First-principles data

| Crystal | Symmetry | Case | Functional | Result | experiment |
|---|---|---|---|---|---|
| KNbF6 | Fm-3m | - | r2SCAN | formation energy per atom -3.4 eV atom⁻¹ | - |
| InGaNAs | R3m | (11-20) surface, 3.6 Å film | LDA | E_vac − E_VBM 5.4 eV | - |
| strontium disilicide | No. 59 | - | r2SCAN | net spin moment 0.0 μB/atom | - |
| trigonal cesium antimony bromide | No. 164 | - | PBE | ρ 3.95 g/cm3; energy relative to competing phases -71 meV/atom; atomization energy per atom 2.64 eV atom⁻¹ | - |
| PtPb | No. 194 | (10-10) facet | PET-MAD (on structures that it relaxed, not DFT) | dissociative adsorption barrier of gas-phase H₂S (MLIP, on MLIP-relaxed structures) 0.00 eV; energy barrier for H₂S(ads) dissociation from a machine learning force field (MLFF), with structures optimised by the same model 0.26 eV | - |
| ScTi2N3 | I4/mmm | - | r2SCAN | formation energy per atom -2.0 eV atom⁻¹ | - |
| Mg₂CrH₈ | No. 121 | - | r2SCAN | cell volume per atom 8 Å³/atom | - |
| BaGe₂Se₅ | No. 227 | - | r2SCAN+rVV10 | formation energy per atom -0.9 eV atom⁻¹ | - |
| TaFeSi | No. 189 | double counting: fixed, kelvin: 600 | PBEsol+DMFT at 600 K with a fixed double counting, paramagnetic | paramagnetic DMFT band gap 0.0 eV; ratio of the DMFT effective mass to the band mass 2.5; DMFT Sommerfeld coefficient per mole of formula units 35.4 mJ/(mol K²); largest PM-state long-lived site magnetic moment along one axis calculated with DMFT 1.1 μ_B; largest single-axis instantaneous local moment from dynamical mean-field theory 1.95 μ_B | - |
| Ti4Co3Cu | Im-3m | - | r2SCAN | net spin moment 0.2 μB/atom | - |
| Ba₂PtBi | No. 225 | - | r2SCAN | cell volume per atom 34 Å³/atom | - |
| NaLi₄AuO₄ | No. 12 | - | r2SCAN+rVV10 | cell volume per atom 11 Å³/atom | - |
| zinc-blende ZnS | - | - | PBEsol | C44 48.40 GPa; VRH Poisson's ratio 0.311; vL (polycrystal) 5.462 km/s; transverse acoustic velocity vT in polycrystalline form 2.859 km/s; elastic-constant Debye temperature TD 355.9 K | C44 46.2 GPa (cubic ZnS structure), Poisson's ratio 0.29 (sphalerite, CVD material), longitudinal speed of sound 5.38 km/s (sphalerite, isotropic polycrystalline average), transverse speed of sound 2.56 km/s (sphalerite, mean value for mineral), Debye temperature 315 K (zincblende) |
| CsSb₄O₆Cl | No. 191 | - | the Bethe-Salpeter equation (on r2SCAN's bands) | Eb^BSE (lowest singlet exciton) 0.762 eV; energy separation from S1 to the first bright excitonic state 173 meV; energy of the first non-dark singlet exciton relative to the lowest singlet 173 meV; total oscillator strength of the lowest bright exciton 5.04 per nm³; polarization-maximized oscillator strength of the lowest bright excitonic transition 7.6 per nm³; energy of the lowest singlet exciton relative to the lowest triplet 618.3 meV | - |
| Y2Co2H7 | C2/m | - | r2SCAN | formation energy per atom -0.5 eV atom⁻¹ | - |
| MgHgSeTe | No. 160 | - | PET-OMAD-S (machine-learned potential) | isotropic shear modulus μ (Hill approximation) 10.52 GPa; Young's modulus (Voigt–Reuss–Hill average) 29.06 GPa; C11 62.09 GPa; C12 36.71 GPa; C13 28.06 GPa; C33 57.22 GPa | - |
| MgAl₂Te₄ | No. 82 | - | HSEsol | theoretical minimum direct energy gap 2.87 eV; ρ 4.40 g/cm3; energy relative to competing phases -23 meV/atom | - |
| ScAlP2 | P-4m2 | - | PBEsol | bulk modulus B0 75 GPa | - |
| cobalt dioxide | No. 115 | - | r2SCAN+U+rVV10 | ρ 4.30 g/cm3; energy relative to competing phases 496 meV/atom; N(EF) 0.10 per eV per atom | - |
| alpha-aluminum phosphate | - | - | the Bethe-Salpeter equation (on r2SCAN's bands) | Eb^BSE (lowest singlet exciton) 1.196 eV; energy separation from S1 to the first bright excitonic state 1085 meV; energy of the first non-dark singlet exciton relative to the lowest singlet 58 meV; total oscillator strength of the lowest bright exciton 0.22 per nm³; polarization-maximized oscillator strength of the lowest bright excitonic transition 0.7 per nm³; energy of the lowest singlet exciton relative to the lowest triplet 197.8 meV | - |
| CaMnF₅ | No. 15 | - | a study of an altermagnet's splitting in HSE06 (with r2SCAN+U+rVV10's k-mesh correction) | HSE06 mean altermagnetic band splitting 0.005 eV | - |
| NaCl-type vanadium monohydride | - | - | r2SCAN+rVV10 | net spin moment 0.1 μB/atom | - |
| YSb₃ | No. 221 | - | r2SCAN | cell volume per atom 27 Å³/atom | - |
| Ca₂SF₂ | No. 164 | - | r2SCAN | cell volume per atom 17 Å³/atom | - |
| zinc-blende CdTe | F-43m | +2.4% biaxial strain in the (001) plane | PBEsol | ρ 5.722 g/cm3; mean distance to the closest neighbouring atom 2.830 Å; minimum first-shell coordination distance d_min of Te 2.830 Å; distance from Te to its farthest first-shell neighbor 2.830 Å; relative change in the (001) interplanar spacing -3.312 % | unstrained CdTe (F-43m): density 5.85 g/cm³ (polycrystal, hot-pressed) |
| Ta₃W₃Al₂ | No. 155 | - | PBEsol | cell volume per atom 16 Å³/atom | - |
| AuIn3 | Pm-3m | - | r2SCAN | cell volume per atom 25 Å³/atom | - |
| Mg₂OF₂ | No. 164 | - | HSE06 | theoretical band gap Eg 7.1 eV | - |
| Ca2PbI6 | R-3m | - | optB86b-vdW | formation energy per atom -1.3 eV atom⁻¹ | - |
| Ti₅Rh₄Bi₂ | No. 139 | - | r2SCAN+rVV10 | maximum magnetic moment on an individual atom 0.55 μ_B; saturation magnetization 0.00 T; absolute value of the spin polarization at EF 0.0 %; lowest energy among non-FM spin configurations, referenced to FM -1 meV per magnetic atom | - |
| ZrSi2 | Cmcm | - | PBEsol | ρ 4.994 g/cm3; mean distance to the closest neighbouring atom 2.567 Å; a-axis length 3.676 Å; b lattice parameter 14.58 Å; c lattice constant 3.659 Å; avg. NN distance at the Zr site (10 neighbors) 2.790 Å | density 4880 kg/m³ (orthorhombic), a = 3.706, b = 14.735, c = 3.672 Å (diffraction, on the paper's own axes) |
| KI | Fm-3m | - | HSE06 | theoretical band gap Eg 5.0 eV | band gap 6.07 eV (NaCl structure) |